Simulation summary

r2SCAN gives the complex formed by a magnesium atom occupying a gallium lattice site and a silicon atom occupying an arsenic lattice site in zinc-blende gallium monoarsenide (F-43m) a lowest energy found relative to the nearest pair (charge -2, 4.7 Å apart) of -0.66 eV.

In experiments on Gd2O2S (P-3m1), the ordered moment is 6.78 μB (powder, for Gd, 1.8 K, magnetisation plateau above 12 T). r2SCAN predicts that hexagonal gadolinium oxysulphide has a largest spin moment within a sphere of 6.86 μB.

HSE06+SOC gives holes in In2Ga3As3S3 (Pmm2) a highest power factor over relaxation time (600 K) of 14 ×10¹⁰ W/(m K² s) and a highest power factor over relaxation time (900 K) of 24 ×10¹⁰ W/(m K² s).

When TiAl (γ, P4/mmm) is measured, the bulk modulus is 110 GPa (298 K). HSE06 predicts that L10 titanium monoaluminide has a bulk modulus of 122 GPa.